HSE06 run on La2CuFeO6 (R-3, rhombohedral) finished: computed band gap = 1.5 eV
HSEsol run on fergusonite LaNbO4 (C2/c) finished: computed band gap = 5.2 eV [experimental value: band gap = 4.35 eV (monoclinic fergusonite, powder, UV-vis diffuse reflectance)]
rev-vdW-DF2 run on BPS4 (boron thiophosphate) (I222, orthorhombic) finished: computed band gap = 1.8 eV [experimental value: BPS4 (alloy, Ibam): band gap = 3.3 eV (UV-vis-NIR spectroscopy)]
TPSS run on AlB2-type ZrB2 (P6/mmm) finished: computed band gap = 0.0 eV